| Compound | Symmetry | Case | Functional | Remark | Result | measured |
|---|---|---|---|---|---|---|
| monoclinic YTlGeS₄ | P2₁/m | - | r2SCAN+rVV10 | - | unsigned quadrupole coupling constant (QCC) of Ge 13.2 MHz; highest zero-field quadrupole resonance frequency of the Ge nuclei 2.20 MHz | - |
| CaS2C2O6F6 | R-3 | +2.4% biaxial strain in the (0001) plane | rev-vdW-DF2 | doubtful: the pseudopotential, basis or grid may have caused an error | atomic volume 15.3 Å^3/atom | - |
| MgB12C2 | Imma | N on C's site, in the growth that favours it most | r2SCAN with HSE06 band edges | - | formation energy at the VBM for charge state +1 0.53 eV; formation energy at the VBM for charge state 0 2.20 eV; formation energy at the VBM for charge state -1 4.83 eV | - |
| thortveitite (Sc₂Si₂O₇) | C2/m | - | optB86b-vdW | - | atomic volume 11.6 Å^3/atom | volume 11.47 Å³/atom (diffraction) |
| SmCoB5O10 | P21/c | - | r2SCAN+U | - | average net Bader charge per Sm atom 2.32 e; average net Bader charge per Co atom 1.46 e; average net Bader charge per B atom 2.43 e; average net Bader charge per O atom -1.59 e | - |
| WTi2S2Se4 | P3m1 | -2% biaxial strain in the (0001) plane | r2SCAN+D3(BJ) | - | relative change in the (0001) interplanar spacing 0.611 % | - |
| rhombohedral Pd₃Ca₂O₈ | R-3m | - | r2SCAN | - | theoretical min. direct gap 1.30 eV | - |
| tetragonal SnCs₂Te₅ | I4/mcm | - | r2SCAN+rVV10 | - | atomic volume 39.5 Å^3/atom | - |
| triclinic BiAg₃₂O₁₆N₁₅S₈ | P1 | - | r2SCANh | - | theoretical band gap 1.33 eV | - |
| hexagonal Mo₃BaTe₃ | P6₃/m | Ba–Te antisite pair, charge: 0 | r2SCAN+rVV10 | - | energy cost of swapping two nearby atoms 4.86 eV | - |
| tetragonal Pt₃NiFe₂ | P4/mmm | - | r2SCAN | - | net magnetic moment μ 1.39 μB per atom | - |
| monoclinic SO₃ | P2₁/c | antimony on the sulfur site, with 25% antimony | r2SCAN+D3(BJ) | - | net magnetic moment of the simulation cell (spin only) 1 Bohr magnetons; largest atomic spin magnetic moment 0.790 Bohr magnetons | - |